LDA run on PdAu (R-3m), Hg substituting for Au, 1 in 16 finished: average DOS within approximately ±0.4 eV of the Fermi level = 0.599 states/eV per atom
PBEsol run on Ti4ZrHf3Si8 (Pm), neutral Si monovacancy (V(Si)) (site 6 of 8), supercell of 32 atoms finished: average DOS within approximately ±0.4 eV of the Fermi level = 0.473 states/eV per atom
AM05 run on In2Ca (P63/mmc), -2.4% biaxial strain in the (0001) plane finished: average DOS within approximately ±0.4 eV of the Fermi level = 0.168 states/eV per atom
PBEsol run on VTa2B6 (R-3m) finished: average DOS within approximately ±0.4 eV of the Fermi level = 0.389 states/eV per atom, Hill shear modulus = 223.0 GPa, E_VRH = 539.4 GPa, highest Gamma-point phonon wavenumber of the calculated cell = 879.4 cm^-1, formation energy referenced to the P6/mmm phases of TaB2 and VB2 = 14.81 meV per atom, Hill-averaged Poisson ratio = 0.210
PBEsol run on MnS2 (Fd-3m), +1.5% strain along [111], no Poisson relaxation finished: average DOS within approximately ±0.4 eV of the Fermi level = 0.379 states/eV per atom, spin polarisation near the Fermi level = -10.66 %, largest on-site spin moment = 2.676 μ_B, E_strained − E_unstrained = 0.698 meV per atom, uniaxial stress σ (positive in tension) = 1.040 GPa [observed: unstrained MnS2 (pyrite, Pa-3): ordered moment 5 μB (for Mn)]
LDA run on Co3Ni2Si10 (P-1) finished: average DOS within approximately ±0.4 eV of the Fermi level = 0.207 states/eV per atom
optB88-vdW run on MoWTaS6 (Cm), neutral S monovacancy (V(S)) (site 3 of 6), supercell of 27 atoms (remark: doubtful) finished: average DOS within approximately ±0.4 eV of the Fermi level = 0.333 states/eV per atom
LDA run on AlB2-type MgB2 (P6/mmm) finished: average DOS within approximately ±0.4 eV of the Fermi level = 0.224 states/eV per atom, Hill shear modulus = 131.0 GPa, E_VRH = 309.2 GPa, stiffness matrix element C11 = 455.7 GPa, stiffness matrix element C12 = 69.84 GPa, stiffness matrix element C13 = 38.70 GPa [observed: shear modulus 115.6 GPa (polycrystal, 295 K, resonant ultrasound spectroscopy), Young's modulus 385 GPa (single crystal, 60 mN load, inclusion grains in sintered sample, nanoindentation)]
r²SCAN run on Sn4SiGe5 (R3m), N substituting for Ge (next to 3 Ge and 1 Sn), 20% N finished: average DOS within approximately ±0.4 eV of the Fermi level = 0.228 states/eV per atom
PBEsol run on AlB2-type TiB2 finished: average DOS within approximately ±0.4 eV of the Fermi level = 0.131 states/eV per atom, Hill shear modulus = 271.4 GPa, E_VRH = 607.2 GPa, stiffness matrix element C11 = 679.0 GPa, stiffness matrix element C12 = 71.09 GPa, stiffness matrix element C13 = 108.1 GPa [observed: shear modulus 259 GPa (ceramic, extrapolated to zero porosity), Young's modulus 550 GPa (ceramic, hot-pressed), C11 654.4 GPa (single crystal, 300 K), C12 48.98 GPa (single crystal, 300 K), C13 99 GPa (hexagonal)]
optB88-vdW run on PtHfSe3Te (P3m1), P atom occupying a Se lattice site (P(Se)) (site 2 of 3), 16.7% P doping, -1% biaxial strain in the (0001) plane finished: average DOS within approximately ±0.4 eV of the Fermi level = 0.280 states/eV per atom
SCAN run on PdPt3Ge2Si2 (Pm), Al atom occupying a Ge lattice site (Al(Ge)) (next to 2 Ge, 2 Pd and 4 Pt), 25% Al doping finished: average DOS within approximately ±0.4 eV of the Fermi level = 0.232 states/eV per atom